Calculated properties

(01-12) AlScCO surface [R-3m, rhombohedral], top layer Al, then O by r²SCAN → direction-averaged surface stress (tensile positive) 1.5 N/m
ZnBaOS [Cmcm, orthorhombic], electrons in the conduction band by r²SCAN+SOC → thermoelectric power (TEP) at 300 K with doping of 1e+18 per cubic centimetre -408 μV/K, thermoelectric power (TEP) at 300 K with doping of 1e+19 per cubic centimetre -217 μV/K, thermoelectric power (TEP) at 300 K with doping of 1e+20 per cubic centimetre -72 μV/K
P63mc InN(11-20) on F-43m GaAs(110) by r²SCAN+rVV10 (remark: this method missed its lab check) → VBM of InN relative to GaAs -0.61 eV, CBM of InN relative to GaAs -1.47 eV; vs observed: the interface of InN with GaAs: valence band offset = 0.94 eV (in size, (111) face, InN on GaAs(111), type II, photoemission), conduction band offset = 1.66 eV (in size, (111) face, InN on GaAs(111), type II, photoemission)
CaC2O4 [Pmna], electrons by HSE06+SOC → thermoelectric power (TEP) at 900 K with doping of 1e+18 per cubic centimetre -790 μV/K, thermoelectric power (TEP) at 900 K with doping of 1e+19 per cubic centimetre -592 μV/K, thermoelectric power (TEP) at 900 K with doping of 1e+20 per cubic centimetre -393 μV/K, thermoelectric power (TEP) at 900 K with doping of 1e+21 per cubic centimetre -189 μV/K
BN [P-6m2, hexagonal], carriers: holes by full matrix elements in PBEsol, on HSE06's bands → hole mobility calculated with full matrix elements 150 cm² V⁻¹ s⁻¹
AlAu2Ti [Fm-3m, cubic], platinum at the gold position, sublattice concentration 1/16 by r²SCAN → mean density of states in a window of roughly ±0.4 eV centred on E_F 0.534 states/eV per atom
InBiAg2S4 [Pmn21, orthorhombic] by r²SCAN+rVV10 → electron effective mass m_e* along the c direction 0.38 m0, m_e*[100] 0.49 m0, electron mass parallel to the b-axis 0.64 m0
BiAgRb2 [Cmcm, orthorhombic] by DFT-LDA → direction-averaged hole mass m_h (harmonic mean) 1.717 m0, isotropic shear modulus μ (Hill approximation) 7.85 GPa, Hill Young's modulus E_H 20.92 GPa, Poisson's ratio ν_H in the Hill approximation 0.333, v_L (polycrystal) 2.350 km s⁻¹
NiAsSe [P21/c, monoclinic] by r²SCAN → E_f -0.32 eV per atom
SrAs [P-62m, hexagonal] by r²SCAN+rVV10 → distance to the convex hull 0.0 meV/atom, cohesive energy per atom 3.80 eV per atom, calculated density 4.42 g/cc
Ca5BaTe6 [C2/m, monoclinic], fluorine at the tellurium position, 4i, frac. coords. 0.26 0 0.74, growth conditions minimizing the defect's E_form by r²SCAN+rVV10 with HSE06 band edges (remark: further charges may be stable) → formation energy with the Fermi level at midgap 0.43 eV
VTl3Se4 [I-43m, cubic], cerium at the thallium position by r²SCAN+rVV10 with HSE06 band edges → triple donor level (3+/2+) above E_v 0.15 eV, triple donor level (3+/2+) below E_c 2.15 eV, double donor level (2+/+) above E_v 1.13 eV, double donor level (2+/+) below E_c 1.17 eV, donor level (+/0) above E_v 1.53 eV, donor ionization energy (+/0) 0.77 eV
ScPr2Cs3Se6 [C2/m, monoclinic] by r²SCAN+rVV10 → electron effective mass m* 0.55 m0
PbHgEu [P63mc, hexagonal] by r²SCAN → N_5d(E_F) of Eu in states/(eV·Eu atom) 0.18, N_4f(E_F) of Eu in states/(eV·Eu atom) 0.080, N_5d(E_F) of Hg in states/(eV·Hg atom) 0.010, N_6s(E_F) of Pb in states/(eV·Pb atom) 0.016, N_6p(E_F) of Pb in states/(eV·Pb atom) 0.13
PdPt4Ni3 [I4/mmm] by MACE-MPA-0 (machine-learned potential) → elastic tensor component C44 95.92 GPa, Poisson's ratio ν_H in the Hill approximation 0.345, v_L (polycrystal) 4.468 km s⁻¹, polycrystalline transverse sound velocity 2.173 km s⁻¹, elastic Debye temperature θ_D 301.7 K
AlAg2NaF6 [R-3, rhombohedral] by r²SCAN → distance to the convex hull 0.0 meV/atom, cohesive energy per atom 4.22 eV per atom, calculated density 5.10 g/cc
Fm-3m Al(100) on I222 Ag2BaSnSe4(010) by r²SCAN+rVV10 → shortest interatomic distance across the interface 2.41 Å, interfacial dipole -0.645 eV
PtPdCo2 [Cmmm, orthorhombic] by r²SCAN → electronic DOS at the Fermi energy 0.73 per eV per atom
interface of Ga0.5625Al0.4375P with AlP, coherently strained to (110)-oriented Al0.5Ga0.5P by HSE06+SOC → CBM of AlP relative to Ga0.5625Al0.4375P -0.339 eV, VBM of Ga0.5625Al0.4375P relative to AlP 0.335 eV, calculated band gap of Ga0.5625Al0.4375P 2.229 eV, calculated band gap of AlP 2.224 eV
zinc-blende GaSb [F-43m, cubic] by r²SCAN (remark: without LO-TO splitting) → maximum zone-center phonon frequency (no LO-TO splitting) 223 cm-1; vs observed: highest zone-centre phonon = 226 cm⁻¹ (by Raman scattering, on a bulk sample)
FeB-type NiY [Pnma, orthorhombic] by r²SCAN → average formation energy E_f for a vacancy set 1.67 eV
YNaRb2Br6 [P21/c, monoclinic] by r²SCAN+rVV10 → atomic volume 33.6 Å³ per atom
HfRhPdSn [F-43m], on the lattice of HfRhNiSn by DFT-LDA → lowest zone-center optical phonon frequency (negative if imaginary) 97.45 cm-1
Ba6Pt3Bi [P21/m] by r²SCAN → density of states at the Fermi level with spin-orbit coupling 0.51 per eV per atom
spinel Al2HgS4 by r²SCAN → bulk modulus divided by modulus of rigidity 2.51, longitudinal acoustic velocity 5.40 km s⁻¹, transverse sound velocity 2.75 km s⁻¹, v_m 3.09 km s⁻¹, Debye temperature T_D 341 K, minimum phonon thermal conductivity 0.83 W/mK
PaAgCaS4 [Imma, orthorhombic] by r²SCAN+rVV10 → occupied S 3p band center relative to the valence band maximum -1.79 eV
InAuBa2 [P21/m, monoclinic] by r²SCAN → electric field gradient V_zz at In 5.85 ×10²¹ V/m², In-site field-gradient asymmetry parameter 0.12, abs(C_Q) for In 109 MHz, highest nuclear quadrupole resonance frequency of indium 18.2 MHz
Rb2Cl13 [P-1, triclinic] by r²SCAN+rVV10 → Cl–Cl nearest-neighbor distance 2.07 Å, d_NN(Rb–Cl) 3.27 Å
GdErAg2S4 [Cmm2] by r²SCAN → separation of the two highest valence bands in the VBM spin channel 0.30 eV
Cu3KTe2 [C2/m, monoclinic], electrons in the conduction band by HSE06+SOC → peak thermoelectric power factor per relaxation time at 300 K 12 ×10¹⁰ W/(m K² s), peak thermoelectric power factor per relaxation time at 600 K 29 ×10¹⁰ W/(m K² s), peak thermoelectric power factor per relaxation time at 900 K 44 ×10¹⁰ W/(m K² s)
IrPdBa2O6 [I4/m, tetragonal] by r²SCAN → E_f -1.72 eV per atom
pyrite-type SiO2 [Pa-3, cubic], at 1.5 GPa by GGA-PBEsol → lowest zone-center optical phonon frequency (negative if imaginary) 322.0 cm-1, orientationally averaged electronic relative permittivity ε_r,∞ 4.051, mean long-wavelength refractive index 2.013, optical anisotropy Δn (n_e − n_o) 0.000; vs observed: SiO2 (amorphous) at ambient pressure: electronic permittivity = 2.13 (293 K, square of refractive index); SiO2 (amorphous, fused quartz) at ambient pressure: refractive index = 1.46 (visible); SiO2 (quartz, P3121) at ambient pressure: size of the birefringence = 0.009 (approximate value)